Simulation summary

1. YVB4 (Pbam, No. 55): r²SCAN mean atomic volume 10.0 A^3/atom
2. K2HgO2 (I4/mmm, No. 139): r²SCAN+rVV10 mean atomic volume 20.7 A^3/atom [observed: volume = 21.42 Å³/atom (diffraction)]
3. gallium(III) antimonide-I, at 3 GPa: GGA-PBEsol mean atomic volume 27.1 A^3/atom
4. AlV2S4 (I-4m2, No. 119): r²SCAN mean atomic volume 18.1 A^3/atom
5. Ta3N4 (Pm-3m, No. 221): r²SCAN mean atomic volume 11.2 A^3/atom
6. sudburyite (palladium monoantimonide) (P6_3/mmc, No. 194): GGA-PBE mean atomic volume 21.2 A^3/atom [observed: volume = 20.10 Å³/atom (diffraction)]
7. rock-salt NaCl (Fm-3m), at 8 GPa: PET-OMat-S (machine-learned potential) mean atomic volume 18.7 A^3/atom [observed: NaCl (Fm-3m) at ambient pressure: volume = 22.43 Å³/atom (diffraction)]
8. Ra2LaTaO6 (C2/m, No. 12): HSE mean atomic volume 16.6 A^3/atom
9. LiMn2AsS (P4mm): r²SCAN mean atomic volume 20.0 A^3/atom
10. Y2Rh3Ge (R-3m, No. 166): r²SCAN mean atomic volume 17.6 A^3/atom
11. ε-Au3In: r²SCAN mean atomic volume 18.4 A^3/atom [observed: volume = 17.98 Å³/atom (diffraction)]
12. β-brass (CuZn) (Pm-3m, No. 221), at 8 GPa: MACE-MPA-0 (machine-learned potential) mean atomic volume 12.2 A^3/atom [observed: CuZn (Pm-3m) at ambient pressure: volume = 12.77 Å³/atom (diffraction)]